{"formula": "MnAl2O4 spinel", "sg": "Fd-3m", "xc": "r²SCAN+U", "calculated smallest direct gap [eV]": 3.69}
{"formula": "monoclinic La2NiGaO6", "sg": "P21/c", "xc": "HSE06", "calculated smallest direct gap [eV]": 2.13}
{"formula": "orthorhombic BaZrSe3", "sg": "Pnma", "xc": "HSE06", "calculated smallest direct gap [eV]": 1.36, "calculated Eg^SOC [eV]": 1.18, "calculated minimum direct band gap with spin-orbit coupling [eV]": 1.18}
{"formula": "orthorhombic Fr2AgF4", "sg": "Cmce", "xc": "HSE06", "calculated smallest direct gap [eV]": 3.00, "calculated Eg^SOC [eV]": 2.50}
{"formula": "monoclinic Tl2CeCu2Se4", "sg": "C2/m", "xc": "HSE06", "calculated smallest direct gap [eV]": 1.43, "calculated Eg^SOC [eV]": 1.01, "calculated minimum direct band gap with spin-orbit coupling [eV]": 1.31}
{"formula": "RbV2O4(IO3)3", "sg": "Ima2", "xc": "HSE06", "calculated smallest direct gap [eV]": 2.72, "calculated Eg^SOC [eV]": 2.72, "calculated minimum direct band gap with spin-orbit coupling [eV]": 2.72}
{"formula": "tetragonal Rb3Hg2Cl2F5", "sg": "I4/mmm", "xc": "HSE06", "calculated smallest direct gap [eV]": 4.08, "calculated Eg^SOC [eV]": 2.92, "calculated minimum direct band gap with spin-orbit coupling [eV]": 4.01}
{"formula": "trigonal Pb5Ge3O11", "sg": "P3", "xc": "HSE06", "calculated smallest direct gap [eV]": 3.59, "calculated Eg^SOC [eV]": 3.39, "calculated minimum direct band gap with spin-orbit coupling [eV]": 3.43, "experimental value": "band gap 3.2 eV (single crystal, approximate)"}
{"formula": "monoclinic Sc2Si9B36C", "sg": "Cm", "xc": "HSE06", "calculated smallest direct gap [eV]": 1.64, "calculated Eg^SOC [eV]": 1.40}
{"formula": "orthorhombic KNb3O8", "sg": "Pmmn", "xc": "HSE06", "calculated smallest direct gap [eV]": 4.34, "calculated Eg^SOC [eV]": 4.11, "experimental value": "KNb3O8 (Cmcm): band gap 3.7 eV (powder)"}
{"formula": "BaIn2O4", "sg": "P21/c", "xc": "HSEsol", "calculated smallest direct gap [eV]": 2.84, "experimental value": "band gap 2.8 eV (monoclinic, powder, diffuse reflectance)"}
{"formula": "Tl3YO6", "sg": "Ia-3", "xc": "HSE06", "calculated smallest direct gap [eV]": 1.66, "calculated density [g/cc]": 8.95, "formation energy with respect to competing phases [meV atom⁻¹]": 27}
{"formula": "hexagonal Ba3Fe2WO9", "sg": "P63mc", "xc": "HSE06", "calculated smallest direct gap [eV]": 3.58, "calculated Eg^SOC [eV]": 3.55}
{"formula": "CuAlW2N4", "sg": "Pnnm", "xc": "HSE06", "calculated smallest direct gap [eV]": 2.06}
{"formula": "Lu3RhO6", "sg": "Ia-3", "xc": "HSE06", "calculated smallest direct gap [eV]": 2.96, "calculated Eg^SOC [eV]": 2.89}
{"formula": "tetragonal Na3MoO4Cl", "sg": "P4/nmm", "xc": "r²SCAN+D3", "calculated smallest direct gap [eV]": 4.83}
{"formula": "tetragonal BaNi2S3", "sg": "P41212", "xc": "HSE06", "calculated smallest direct gap [eV]": 2.41, "calculated Eg^SOC [eV]": 2.12}
{"formula": "rhombohedral Ba3Ge2Te6", "sg": "R-3c", "xc": "HSE06", "calculated smallest direct gap [eV]": 2.07, "calculated Eg^SOC [eV]": 1.80, "calculated density [g/cc]": 4.94, "formation energy with respect to competing phases [meV atom⁻¹]": 18}
{"formula": "trigonal MoCl3", "sg": "P-31c", "xc": "HSE06", "calculated smallest direct gap [eV]": 3.68}
{"formula": "cubic Cs2PbBr6", "sg": "Fm-3m", "xc": "HSE06", "calculated smallest direct gap [eV]": 1.12, "calculated Eg^SOC [eV]": 1.04, "calculated minimum direct band gap with spin-orbit coupling [eV]": 1.04}
{"formula": "rocksalt PbS", "case": "using the r2SCAN-rVV10 relaxed structure", "xc": "r²SCAN with spin-orbit coupling", "calculated smallest direct gap [eV]": 0.13, "experimental value": "smallest direct gap 0.41 eV (rocksalt, 300 K)"}
{"formula": "triclinic Cr3Ti(PO4)6", "sg": "P1", "xc": "HSE06", "calculated smallest direct gap [eV]": 1.18}
{"formula": "BaZrN2", "sg": "P4/nmm", "xc": "GW (G0W0 from r²SCAN)", "calculated smallest direct gap [eV]": 2.21, "Z factor at the valence band edge": 0.75, "quasi-particle pole strength at the conduction band bottom": 0.79, "calculated Eg^SOC [eV]": 2.15, "calculated minimum direct band gap with spin-orbit coupling [eV]": 2.15, "experimental value": "smallest direct gap 1.99 eV (298 K, diffuse reflectance), band gap 1.97 eV (polycrystal, optical absorption edge)"}
{"formula": "orthorhombic Li2GeS3", "sg": "Cmc21", "xc": "HSE06", "calculated smallest direct gap [eV]": 3.76, "calculated Eg^SOC [eV]": 3.50}
{"formula": "β-SnS", "xc": "GW (G0W0 from HSE06)", "calculated smallest direct gap [eV]": 1.23, "Z factor at the valence band edge": 0.79, "quasi-particle pole strength at the conduction band bottom": 0.80, "calculated Eg^SOC [eV]": 0.75, "calculated minimum direct band gap with spin-orbit coupling [eV]": 1.19, "experimental value": "SnS (herzenbergite, Pnma): band gap 1.1 eV (indirect); SnS (orthorhombic puckered-layer (Pmcn), Pnma): smallest direct gap 1.28 eV (300 K, polarized reflection/transmission)"}
{"formula": "orthorhombic Pr3IrO7", "sg": "Cmcm", "xc": "HSE06", "remark": "4f levels left out", "calculated smallest direct gap [eV]": 1.37, "experimental value": "optical gap 0.5 eV (roughly, at room temperature, from the optical conductivity, on a single crystal)"}
{"formula": "orthorhombic perovskite AgNbO3", "sg": "Pbcm", "case": "geometry optimized with r2SCAN", "xc": "mTASK", "calculated smallest direct gap [eV]": 2.56, "experimental value": "band gap 2.8 eV (polycrystal, UV-vis absorption)"}
{"formula": "orthorhombic Al5O3N3", "sg": "Pmm2", "xc": "HSE06", "calculated smallest direct gap [eV]": 5.18, "calculated Eg^SOC [eV]": 5.04}
{"formula": "Ba4AlVO8", "sg": "Pc", "xc": "HSE06", "calculated smallest direct gap [eV]": 4.09, "calculated Eg^SOC [eV]": 4.08}
{"formula": "tetragonal In2SiTe", "sg": "I-42d", "xc": "r²SCANh", "calculated smallest direct gap [eV]": 1.23, "calculated density [g/cc]": 5.04, "formation energy with respect to competing phases [meV atom⁻¹]": 60}
{"formula": "tetragonal BaSiP2", "sg": "I-42d", "xc": "HSE06", "calculated smallest direct gap [eV]": 1.52, "calculated density [g/cc]": 3.84, "formation energy with respect to competing phases [meV atom⁻¹]": 43}
{"formula": "cubic LiBaF3", "sg": "Pm-3m", "xc": "r²SCANh", "calculated smallest direct gap [eV]": 8.43, "experimental value": "band gap 9.8 eV"}